Researchers measured TbNi4In (MgCu4Sn type, F-43m, Z = 4) and found that its unit-cell volume is 348 Å³.

Researchers measured Ti3Pt5 (Ibam, 32 atoms per cell, diffraction) and found that its unit-cell volume is 487 Å³.

Researchers measured HoIr (Pm-3m, 2 atoms per cell, diffraction) and found that its unit-cell volume is 39 Å³.

Researchers measured Yb2Ru2O7 (Fd-3m, Z = 8, neutron diffraction) and found that its unit-cell volume is 1020 Å³.

When HoCrO3 (Pnma, Z = 4, powder, 295 K, X-ray Rietveld) is measured, the unit-cell volume is 219 Å³.

Researchers measured PdO (tetragonal, cooperite (PdS) type, P42/mmc, Z = 2, X-ray diffraction) and found that its unit-cell volume is 49 Å³.

When AlP (cubic, F-43m, 8 atoms per cell) is measured, the unit-cell volume is 163 Å³.

Researchers measured Pt (fcc, Fm-3m, 4 atoms per cell) and found that its unit-cell volume is 60 Å³.

Researchers measured YbGa5Co (P4/mmm, Z = 1, 298 K, diffraction) and found that its unit-cell volume is 118 Å³.

Researchers measured MnO2 (Pnma, Z = 4, diffraction) and found that its unit-cell volume is 120 Å³.

Researchers measured Na2MgSn (P63/mmc, 8 atoms per cell, 293 K, diffraction) and found that its unit-cell volume is 223 Å³.

When NaH4C3BrO4 (P-1, Z = 4, 293 K, diffraction) is measured, the unit-cell volume is 606 Å³.